trigonal Ba<sub>2</sub>MgSn<sub>6</sub> (P-3m1, no. 164) by r2SCAN => rigidity modulus 18.9 GPa, Young's modulus 49.0 GPa, Poisson coefficient 0.30, density ρ 6.13 g/cm^3, K 40.3 GPa, universal anisotropy index A^U 0.26
cubic Ag<sub>2</sub>AlMg<sub>3</sub> (Fd-3m, no. 227) by r2SCAN => interband contribution to ε<sub>2</sub> at 3 eV 8.7, interband contribution to ε<sub>2</sub> at 5 eV 1.9
FeO (C2/c) by r2SCAN+U => B<sub>0</sub> 160 GPa; vs experiment: FeO (NaCl type, Fm-3m): bulk modulus = 153 GPa
diaspore (AlHO<sub>2</sub>) (Pnma, no. 62) by MS2 => isotropic shear modulus 117 GPa, orientation-averaged Young's modulus 280 GPa, orientation-averaged Poisson's ratio 0.199, elastic stiffness c11 332 GPa, elastic stiffness c12 96.6 GPa, elastic stiffness c13 76.9 GPa; vs experiment: shear modulus = 117.2 GPa (by Brillouin spectroscopy, on a single crystal)